Calculated properties

r²SCAN+rVV10 gives amorphous Ge31Se52Te17 (remark: a learned potential made the glass; its conductivities tend to be high) a minimum thermal conductivity κ_min at 300 K from the Cahill model of 0.25 W m-1 K-1, a Cahill-Pohl minimum thermal conductivity at high temperature of 0.25 W m-1 K-1, a longitudinal sound velocity of 2.20 km/s and a transverse speed of sound of 1.19 km/s.

DFT (r2SCAN) gives GaHfScZn [F-43m] a N(E_F) including spin-orbit coupling of 0.42 per eV per atom.

DFT (r2SCAN) gives Cs2O4ScY [P-3m1] a C13 of 34.11 GPa, a C33 of 174.0 GPa, a C44 of 26.92 GPa, an isotropic Poisson ratio (VRH) of 0.281, a longitudinal sound velocity v_l (polycrystalline) of 5.321 km/s and a S-wave velocity of the polycrystalline material of 2.938 km/s.

vdW-DF3-opt1 predicts that PdSn2 [Fm-3m] (remark: doubtful) has a D(E) averaged from about 0.4 eV below to about 0.4 eV above E_F of 0.398 states/eV per atom.

r²SCAN+U predicts that langbeinite K2Ni2O12S3 has an elastic constant C11 of 126 GPa, an elastic constant C12 of 37.7 GPa and an elastic constant C44 of 38.0 GPa.

r²SCAN+rVV10 predicts that Ca2Cl8NaY [P2/m] has a hole mass 7° off [10−1] of 4.4 m0, a hole mass 4° off [101] of 11 m0 and a m_h* (∥ b) of 41 m0.

DFT (r2SCAN) predicts that GaInLa [Imma] has a ΔE_f of -0.69 eV atom⁻¹.

DFT (r2SCAN) gives Mg4ZnGa [P4/mmm] an elastic constant C11 of 69.2 GPa, an elastic constant C12 of 32.3 GPa, an elastic constant C13 of 43.7 GPa, an elastic constant C33 of 54.4 GPa, an elastic constant C44 of 32.0 GPa and an elastic constant C66 of 31.1 GPa.

DFT (r2SCAN) predicts that Pd8Al2Se [P4/mmm] has a density of states at the Fermi level of 0.27 per eV per atom.

DFT (r2SCAN) predicts that As2CaO8Sr2 [R-3m] has an electron eff. mass (ab plane) of 0.43 m0 and an electron m* (∥ c) of 0.47 m0.

In experiments on LaPO4 (P21/c), the formation enthalpy is -1994 kJ/mol (powder, 298 K, oxide melt solution calorimetry). DFT (PBE) predicts that LaPO4 [P21/c] has a ΔE_f of -3.02 eV atom⁻¹.

hybrid DFT (HSE06) predicts that Si hopping between interstitial positions in GaN (q = +2) (remark: In r2SCAN a form with the displaced host atom further from the guest, or the host further rearranged, lies up to 0.3 eV below the lowest compact form; this method missed its lab check) has an activation energy for migration in the (0 0 1) plane of 1.25 eV.

DFT (r2SCAN) gives Al9RhSr [P63/mmc] an average Sr Bader charge of 1.34 e, an average Rh Bader charge of -4.85 e and an average Al Bader charge of 0.39 e.

DFT (PBEsol) predicts that PbAg2Se2 [P-3m1] has a wavenumber of the lowest-lying optical phonon at the Brillouin zone centre (negative if imaginary) of 50.91 cm^-1.

r²SCAN+DMFT at 600 K with a fixed double counting predicts that Li2Mo3N6Ni [P6322] (double counting: fixed, bands: r2scan, kelvin: 600) has a smaller of the magnetic-ion shares of the valence and conduction band edge states in DMFT, taken as 0 when no gap exists or a wide band sets it of 0.00 %.

hybrid DFT (HSE06) predicts that Mn5Si3-type Si3Y5 has a D(E) averaged from about 0.4 eV below to about 0.4 eV above E_F of 0.431 states/eV per atom.

r²SCAN+rVV10 predicts that YBiSe [P4/nmm] has a mean atomic volume of 26.7 Å3/atom.

DFT (PBEsol) predicts that ordered Mg0.5Zn0.5O [P-4m2] (at 1.5 GPa) has a wavenumber of the lowest-lying optical phonon at the Brillouin zone centre (negative if imaginary) of 180.3 cm^-1, a directionally averaged lattice thermal conductivity κ_L at 300 K of 41.71 W m-1 K-1, a κ_L (⊥ c, 300 K) of 45.80 W m-1 K-1, a phonon thermal conductivity along the c-axis at 300 K of 33.54 W m-1 K-1 and a mean phonon thermal conductivity κ_ph at 300 K, excluding phonon-isotope scattering of 45.59 W m-1 K-1.

r²SCAN+rVV10 gives CrTe2 [Cmce] a L* (CIELAB colour) of 66, a CIELAB a* of -3, a CIELAB b* (+ yellow, − blue) of -6 and a CIELAB chroma C* of 7.

DFT (PBEsol) gives ClN3Pb [P21/m] (+2.4% uniaxial strain along [001], other dimensions held) an energy relative to the unstrained structure of 1.632 meV per atom and an applied uniaxial stress (σ > 0 for tension) of 1.236 GPa.

hybrid DFT (HSE06) gives He migration by the interstitial mechanism in In2O3 (bixbyite, charge 0) (remark: this method missed its lab check) a three-dimensional diffusion barrier of 0.92 eV.

hybrid DFT (HSE06) predicts that the Cu2S3SiTeZn(110) surface [Cm] (half a plane of Zn termination above Te, from the bulk band edges) has a surface IP of 4.82 eV.

r²SCAN with HSE06 band edges predicts that Fe on La's site in La2Si2O7 [P1] (site 1a at 0.06 0.53 0.48) (remark: further charges may be stable) has a transition level ε(-/0) measured from the VBM of 2.76 eV, a transition level ε(-/0) measured down from the CBM of 3.40 eV, a transition level ε(2-/-) measured from the VBM of 5.23 eV and a transition level ε(2-/-) measured down from the CBM of 0.93 eV.

DFT (r2SCAN) predicts that Sc2Co3Si5 [C2/c] has an elastic constant C44 of 93.3 GPa, an elastic constant C55 of 88.1 GPa, an elastic constant C66 of 105 GPa, an elastic constant C15 of 6.7 GPa, an elastic constant C25 of 5.3 GPa and an elastic constant C35 of -3.9 GPa.

r²SCAN+D3(BJ) predicts that O11Sc2Si4 [P-1] has a mean atomic volume of 14.3 Å3/atom.

DFT (r2SCAN) predicts that LaSn3V [P63/mmc] has a volume-specific absorption cross-section σ_abs/V of a small sphere in H₂O (400–700 nm) of 11 μm²/μm³ and a volume-specific absorption cross-section σ_abs/V of a small sphere in H₂O (700–1350 nm) of 2.3 μm²/μm³.

DFT (r2SCAN) gives Hf2RhPd [C2/m] an interband imaginary permittivity ε″ at 3 eV of 13 and an interband imaginary permittivity ε″ at 5 eV of 13.

evGW@r²SCAN predicts that H2CdO2 [Cm] (+3% biaxial strain in the (001) plane, other dimensions held) has a theoretical lowest direct bandgap of 4.637 eV.

DFT (r2SCAN) gives Bi2LaSi [P4/mmm] a crystallographic density D_x of 8.704 g/cc, an average nearest-neighbor distance ⟨d_NN⟩ of 3.332 Å, a lattice constant a of 4.712 Å, a unit cell dimension c of 5.026 Å and an avg. NN distance at the Si site (12 neighbors) of 3.407 Å.

DFT (r2SCAN) predicts that Ag4CaSc [Cmmm] has an unscreened plasma energy of the conduction electrons of 4.53 eV, a minimum Drude plasma frequency over polarization directions of 4.33 eV, an energy of the lowest-lying plasmon of 7.70 eV, a −ε′/ε″ (633 nm) of 0.14, a solar energy absorption of an opaque layer of 45 % and a VLT (10 nm film) of 34 %.

DFT (r2SCAN) gives In2Mg8Zn [Immm] (remark: metallic, and in good metals electrons carry most of the heat) a ratio of bulk to shear moduli (K/G) of 2.24, a v_l of 4.56 km/s, a sound velocity v_T (shear mode) of 2.41 km/s, an average speed of sound of 2.69 km/s, a θ_Debye of 287 K and a κ_min of 0.67 W m-1 K-1.

DFT (r2SCAN) predicts that O30S19SeZr25 [I4] (remark: no self-trapped carrier was found) has a self-trapping energy of the electron polaron of 0.00 eV.